First-principles data

Formula  Space group  observed  Functional  Remark  Energy of formation [eV per atom]
trigonal Sc₃AlN₄ (scandium aluminum nitride)  P3m1  -  r²SCAN  -  -1.9
iridarsenite (IrAs₂)  -  -  LAK  -  -0.5
orthorhombic Ni-Ir compound NiIr  Pmma  -  r²SCAN  -  0.1
tetragonal Zr₄InGe (zirconium indium germanide)  P4/mcc  -  r²SCAN  -  -0.5
hexagonal Ti-In-Bi compound Ti₆InBi  P6̄m2  -  SCAN+rVV10  -  -0.2
cubic Zr₆SnTe (zirconium tin telluride)  Pm3̄  -  r²SCAN  -  -0.4
tetragonal Mg-Sc-Cu compound Mg₂ScCu  P4mm  -  LDA  -  -0.1
sarcopside-type Ni₃P₂O₈  P2₁/c  -  r2SCAN+U  -  -2.0
Sc3Pd2Ag  P4/mmm  -  HSE06  doubtful: it includes the strain energy of another functional's geometry  -0.8
tetragonal Y-Ag compound YAg₂  I4/mmm  formation enthalpy = -79.8 kJ/mol, or -0.2757 eV/atom (high-temperature direct synthesis calorimetry)  r2SCAN+D4  -  -0.3
Na2CdSnTe4  I-4  -  PBEsol  -  -0.5
tetragonal Rh-Ir-Ga-Al compound RhIrGaAl  P4mm  -  r²SCAN  -  -0.8
Mg2PtCu  I-4m2  -  r²SCAN  -  -0.5
HfTa3SiC2  Cmcm  -  PBEsol  -  -0.7
Mg2Mn2Al4Mo3O16  P63mc  -  HSE06  -  -2.5
tetragonal V-Mo-Ir compound V₄Mo₃Ir  P4/mmm  -  SevenNet-0 (machine-learned potential)  -  -0.3
tetragonal In₂CuAsS₂  I4̄m2  -  r²SCAN  -  -0.5
orthorhombic Sc₃GaN (scandium gallium nitride)  Cmcm  -  r²SCAN  -  -1.2
cubic perovskite TiEuO₃  -  -  optB86b-vdW  -  -3.4
cubic Ba₄LiSb₃O₁₂  Im3̄m  -  r2SCAN+rVV10  -  -2.5
SrSnN2  I-42d  -  PET-OMat-S+D3(BJ) (machine-learned potential)  -  -0.5
tetragonal AlGaRh₂Fe₂Ti₂  P4̄m2  -  r²SCAN  -  -0.7
monoclinic Mn₂SnSeS₂  C2/m  -  PET-OMat-S (machine-learned potential)  not the ground state  -0.4
rhombohedral Li₂SrPuO₆ (lithium strontium plutonium oxide)  R3̄  -  r²SCAN  -  -2.3